First-principles data

compound & symmetry & case & functional & average volume per atom [Å^3/atom] & measured \\
\hline
Tl2ScYTe4 & P2/m & - & DFT (r2SCAN) & 33.5 & - \\
Cu2RbCsF8 & I-4 & - & DFT (r2SCAN) & 16.4 & - \\
Ga0.25In0.75TaO4 & P2/c & configurationally random alloy & DFT (r2SCAN) & 11.7 & - \\
Zn3IrLa2Ge4 & P-4m2 & - & DFT (r2SCAN) & 19.4 & - \\
MnCuO3 & P-1 & - & r2SCAN+U & 9.7 & - \\
ZrCu2Si2 & Cmcm & - & DFT (r2SCAN) & 14.7 & - \\
InAlPAs & P3m1 & - & DFT (PBEsol) & 24.0 & - \\
AgRbC2N2 & R-3m & - & DFT (PBEsol) & 27.1 & - \\
TaCr2Mn & F-43m & +1.2% biaxial strain in the (111) plane & DFT (PBEsol) & 12.7 & - \\
TaScPtO6 & P4_2nm & - & DFT (r2SCAN) & 11.6 & - \\
MgAl2O4 & Cmcm & - & PET-MAD-S 1.6 (machine-learned potential) & 8.5 & MgAl2O4 (Fd-3m): volume = 9.45 Å³/atom (diffraction) \\
MnP-type MoAs & Pnma & - & MACE-MPA-0 (machine-learned potential) & 16.2 & - \\
InZn4 & Cmcm & - & DFT (r2SCAN) & 16.8 & - \\
TiInN2 & R-3m & - & DFT (PBEsol) & 11.1 & - \\
InAg2Br8 & C2/m & - & r2SCAN+rVV10 & 31.6 & - \\
GdSmO2S & P3m1 & - & DFT (r2SCAN) & 17.4 & - \\